Calculated properties

Formula	Space group	System	measured	Theory	Remark	Result
monoclinic WO3	P21/c	-	band gap 2.8 eV (monoclinic)	HSE06 hybrid DFT	doubtful	computed largest Eg near the Fermi energy 2.857 eV; computed energy of the lowest unoccupied state relative to the highest occupied state 2.857 eV
double perovskite AlO6Sr2Ta	-	-	-	HSE06 hybrid DFT	-	computed largest Eg near the Fermi energy 5.250 eV; computed energy of the lowest unoccupied state relative to the highest occupied state 5.250 eV
3R-CuGaO2	-	substitutional Ru impurity at the Ga site (Ru_Ga), 14.3% Ru-doped	undoped CuGaO2 (R-3m): band gap 2.55 eV (powder, optical absorption)	HSE06 hybrid DFT	-	computed largest Eg near the Fermi energy 2.263 eV; computed energy of the lowest unoccupied state relative to the highest occupied state 2.263 eV; net spin magnetization integrated over the cell 1 μB; maximum local spin moment 0.881 μB
SiSe2	P21/c	Pb substituting for Si (site 2 of 2), 1 in 8	undoped SiSe2 (phase not stated): band gap 2.4 eV	DFT-LDA	-	computed largest Eg near the Fermi energy 0.844 eV; computed energy of the lowest unoccupied state relative to the highest occupied state 0.658 eV
CK	No. 142	-	-	r2SCAN+D4	-	computed largest Eg near the Fermi energy 3.516 eV; computed energy of the lowest unoccupied state relative to the highest occupied state 3.516 eV
MgS5SeZn5	No. 160	neutral interstitial Zn (Zn_i), 36-site supercell	-	DFT-LDA	-	computed largest Eg near the Fermi energy 0.965 eV; computed energy of the lowest unoccupied state relative to the highest occupied state 0.965 eV
ordered GaP0.6Sb0.4	No. 44	-	-	HSE06 hybrid DFT	-	computed largest Eg near the Fermi energy 0.921 eV; computed energy of the lowest unoccupied state relative to the highest occupied state 0.921 eV
As2Ga5InP4	No. 6	substitutional Te impurity at the As site (Te_As) (next to 2 Ga and 2 In), site fraction 1/4	-	HSE06 hybrid DFT	doubtful: the k-mesh, or the interpolation on it, may be too coarse	computed largest Eg near the Fermi energy 1.430 eV